Computed values

Cd2STe (space group R-3m) / r²SCAN / DOS within ~0.2 eV of EF 0.203 states/eV per atom / mean Fermi velocity ⟨vF⟩ 4.890 10⁵ m/s
niobium disilicide (NbSi2) (space group P6422), on the lattice of CrSi2 / PW91 / DOS within ~0.2 eV of EF 0.369 states/eV per atom
HfTe2, sheet, two layers, turned 180°, Te over Hf / SCAN / DOS within ~0.2 eV of EF 0.244 states/eV per atom
211 MAX phase Ti2AlC, -1.5% biaxial strain in the (0001) plane / WC / DOS within ~0.2 eV of EF 0.365 states/eV per atom
delta′-niobium nitride (space group P63/mmc) / SCAN / DOS within ~0.2 eV of EF 0.182 states/eV per atom / mean Fermi velocity ⟨vF⟩ 4.850 10⁵ m/s
Cu3Au-type HfRh3(111) surface, 9.1 Å film / r²SCAN / DOS within ~0.2 eV of EF 0.940 states/eV per atom
hcp magnesium (space group P63/mmc), at 6 GPa / PBE / DOS within ~0.2 eV of EF 0.375 states/eV per atom / mean Fermi velocity ⟨vF⟩ 9.729 10⁵ m/s / isotropically averaged Drude plasma energy 7.620 eV / basal-plane Drude plasma energy ħω_p 7.463 eV / unscreened plasma frequency along c 7.924 eV / direction-averaged ρλ 9.634 10⁻¹⁶ Ω m²
PdFe (space group P-3m1) / TPSS / DOS within ~0.2 eV of EF 0.911 states/eV per atom / mean Fermi velocity ⟨vF⟩ 3.272 10⁵ m/s / spin polarization near the Fermi level -66.28 % / maximum spin magnetic moment on a single atom 2.830 Bohr magnetons [lab value: PdFe (CuAuI type, P4/mmm): ordered moment = 2.85 μB (for Fe)]
TiNi2Pt (space group Fm-3m) / PBEsol / DOS within ~0.2 eV of EF 0.719 states/eV per atom / mean Fermi velocity ⟨vF⟩ 2.690 10⁵ m/s
hcp yttrium, -1.5% biaxial strain in the (11-20) plane / PBEsol+SOC / DOS within ~0.2 eV of EF 1.895 states/eV per atom / mean Fermi velocity ⟨vF⟩ 2.675 10⁵ m/s
AuNi2Si (space group Fm-3m) / PBEsol / DOS within ~0.2 eV of EF 0.507 states/eV per atom / mean Fermi velocity ⟨vF⟩ 6.571 10⁵ m/s
Hf2ZrTiN4 (space group I4/mmm) / r2SCAN+SOC / DOS within ~0.2 eV of EF 0.347 states/eV per atom
MoSi3C4 (space group P3m1) / PBE / DOS within ~0.2 eV of EF 0.176 states/eV per atom
NiBNP (space group P-6m2) / LDA / DOS within ~0.2 eV of EF 0.525 states/eV per atom
L11 PtCu, +3% biaxial strain in the (0001) plane / PBEsol (remark: doubtful) / DOS within ~0.2 eV of EF 0.505 states/eV per atom
gamma-molybdenum monocarbide / r²SCAN / DOS within ~0.2 eV of EF 0.186 states/eV per atom / mean Fermi velocity ⟨vF⟩ 5.897 10⁵ m/s
SnSi3 (space group P-4m2), on the lattice of GeSi3 / LDA (remark: doubtful) / DOS within ~0.2 eV of EF 0.021 states/eV per atom
AgBSi (space group P63/mmc), at 5 GPa / PBE / DOS within ~0.2 eV of EF 0.146 states/eV per atom
Hf2Ge (space group I4/mcm), +0.75% biaxial strain in the (001) plane / r²SCAN / DOS within ~0.2 eV of EF 0.358 states/eV per atom / strain energy Es 2.118 meV atom⁻¹ / avg. in-plane stress (+ = tension) 2.165 GPa
bcc rubidium / PBEsol / DOS within ~0.2 eV of EF 0.887 states/eV per atom / mean Fermi velocity ⟨vF⟩ 7.350 10⁵ m/s / isotropically averaged Drude plasma energy 3.814 eV / direction-averaged ρλ 24.71 10⁻¹⁶ Ω m² [lab value: plasma energy = 3.65 eV (from optical plasma edge, core polarisation neglected)]
breithauptite (NiSb) (space group P63/mmc) / r²SCAN / DOS within ~0.2 eV of EF 0.456 states/eV per atom / isotropically averaged Drude plasma energy 6.391 eV / basal-plane Drude plasma energy ħω_p 6.524 eV / unscreened plasma frequency along c 6.116 eV / direction-averaged ρλ 10.28 10⁻¹⁶ Ω m² / in-plane ρ0 × λ (⊥ c) 10.14 10⁻¹⁶ Ω m²
CaGa2 (space group R-3m) / PBEsol / DOS within ~0.2 eV of EF 0.485 states/eV per atom / mean Fermi velocity ⟨vF⟩ 7.013 10⁵ m/s
fluorite-type NbH2 (space group Fm-3m) / r²SCAN / DOS within ~0.2 eV of EF 0.315 states/eV per atom / mean Fermi velocity ⟨vF⟩ 5.590 10⁵ m/s
rock salt hafnium carbide (space group Fm-3m) / PBE / DOS within ~0.2 eV of EF 0.141 states/eV per atom / Voigt–Reuss–Hill shear modulus 184.7 GPa / Hill-averaged Young's modulus 440.6 GPa / stiffness matrix element C11 510.6 GPa / stiffness matrix element C12 103.5 GPa / stiffness matrix element C44 173.0 GPa [lab value: shear modulus = 179 GPa (ceramic, 298 K, self-bonded sintered compact), Young's modulus = 464 GPa, C11 = 500 GPa, C12 = 114 GPa (B1 NaCl, 298 K), C44 = 180 GPa]